{"formula": "Sr3Ga3Si2GeH3", "sg": "R3, No. 146", "xc": "GGA-PBEsol", "remark": "doubtful", "total (electronic + ionic) dielectric constant": 21.6}
{"formula": "ScTe2O5Cl", "sg": "P-1, No. 2", "xc": "r²SCAN+rVV10", "total (electronic + ionic) dielectric constant": 17.8}
{"formula": "BiSbSeS2", "sg": "R3m, No. 160", "xc": "r²SCAN+rVV10", "total (electronic + ionic) dielectric constant": 107.5}
{"formula": "Cs2TiCl3Br3", "sg": "R3m, No. 160", "case": "under 3 GPa", "xc": "GGA-PBEsol", "total (electronic + ionic) dielectric constant": 7.6}
{"formula": "SnGeSe4", "sg": "I-4, No. 82", "case": "biaxially strained by +1.5% in the (001) plane, cell otherwise fixed", "xc": "GGA-PBE", "total (electronic + ionic) dielectric constant": 10.3}
{"formula": "BiBr", "sg": "C2/m, No. 12", "xc": "r²SCAN+rVV10", "total (electronic + ionic) dielectric constant": 20.1}
{"formula": "K5BiMoO4", "sg": "P21, No. 4", "xc": "r²SCAN", "total (electronic + ionic) dielectric constant": 10.7}
{"formula": "Hf2ZrTiO8", "sg": "I-4, No. 82", "xc": "GGA-PBEsol", "remark": "doubtful", "total (electronic + ionic) dielectric constant": 41.8}
{"formula": "NaAlSiO4", "sg": "I-4, No. 82", "measured": "NaAlSiO4 (nepheline, P63): static permittivity 6.2 (at 50 Hz)", "xc": "GGA-PBEsol", "total (electronic + ionic) dielectric constant": 5.9}
{"formula": "elpasolite Cs2AgBiCl6", "xc": "GGA-PBEsol", "total (electronic + ionic) dielectric constant": 13.1}
{"formula": "SnS2", "sg": "I-42d", "measured": "SnS2 (P-3m1): static permittivity 6.2 (along c)", "xc": "LDA", "total (electronic + ionic) dielectric constant": 12.2}
{"formula": "LiInBr4", "sg": "I-4, No. 82", "xc": "r²SCAN+rVV10", "total (electronic + ionic) dielectric constant": 5.0}
{"formula": "corundum-type Mg4Ta2O9", "measured": "static permittivity 14 (ceramic, at microwave frequency)", "xc": "GGA-PBEsol", "total (electronic + ionic) dielectric constant": 12.2}
{"formula": "BaCd3F8", "sg": "Pm-3m, No. 221", "xc": "GGA-PBEsol", "total (electronic + ionic) dielectric constant": 9.3}
{"formula": "Sr3Ga3SiGe2H3", "sg": "R3", "xc": "GGA-PBEsol", "remark": "doubtful", "total (electronic + ionic) dielectric constant": 22.3}
{"formula": "ZnBe2F6", "sg": "C2, No. 5", "xc": "r²SCAN", "total (electronic + ionic) dielectric constant": 4.2}
{"formula": "SnO2", "sg": "I41/amd, No. 141", "case": "in the unit cell of TiO2", "measured": "unstrained SnO2 (cassiterite, P42/mnm): static permittivity 13 (natural mineral grains)", "xc": "r²SCAN", "total (electronic + ionic) dielectric constant": 8.6}
{"formula": "Ba2LuTaO6", "sg": "Fm-3m, No. 225", "xc": "r²SCAN", "total (electronic + ionic) dielectric constant": 37.9}
{"formula": "RbLuS2", "sg": "R-3m, No. 166", "xc": "r²SCAN", "total (electronic + ionic) dielectric constant": 11.0}
{"formula": "Al4PAs3", "sg": "Cm, No. 8", "xc": "GGA-PBEsol", "total (electronic + ionic) dielectric constant": 11.3}
{"formula": "KNa3I4", "sg": "Pm-3m, No. 221", "xc": "GGA-PBE", "total (electronic + ionic) dielectric constant": 10.9}
{"formula": "rhombohedral Al4C3", "sg": "R-3m, No. 166", "case": "ε_biax = +3% in the (0001) plane", "xc": "GGA-PBEsol", "total (electronic + ionic) dielectric constant": 19.8}
{"formula": "HfAs2O7", "sg": "R-3", "xc": "r²SCAN", "total (electronic + ionic) dielectric constant": 9.9}
{"formula": "Li8Se3S", "sg": "Pm-3m, No. 221", "xc": "GGA-PBEsol", "total (electronic + ionic) dielectric constant": 7.7}
{"formula": "Li2NiP2", "sg": "Cmcm", "xc": "r²SCAN+rVV10", "total (electronic + ionic) dielectric constant": 14.2}
{"formula": "alpha-LiH2N", "sg": "I-4", "xc": "GGA-PBEsol", "total (electronic + ionic) dielectric constant": 6.5}
{"formula": "BaPb2IF5", "sg": "P4/nmm, No. 129", "xc": "r²SCAN", "total (electronic + ionic) dielectric constant": 22.5}
{"formula": "NdTiNbO6", "sg": "Pna21, No. 33", "measured": "NdTiNbO6 (Pnma): static permittivity 52 (ceramic, at 4.93 GHz)", "xc": "r²SCAN", "total (electronic + ionic) dielectric constant": 110.4}
{"formula": "CaCd2P2", "sg": "P-3m1, No. 164", "case": "under 3 GPa", "xc": "GGA-PBEsol", "remark": "doubtful", "total (electronic + ionic) dielectric constant": 20.1}
{"formula": "InScAl2N4", "sg": "I-4, No. 82", "xc": "GGA-PBEsol", "total (electronic + ionic) dielectric constant": 10.8}
{"formula": "Na2GaAlSi2O8", "sg": "P-4", "xc": "r²SCAN", "total (electronic + ionic) dielectric constant": 5.7}
{"formula": "RbAgAu2Te2", "sg": "C2/m, No. 12", "xc": "r²SCAN+rVV10", "total (electronic + ionic) dielectric constant": 9.6}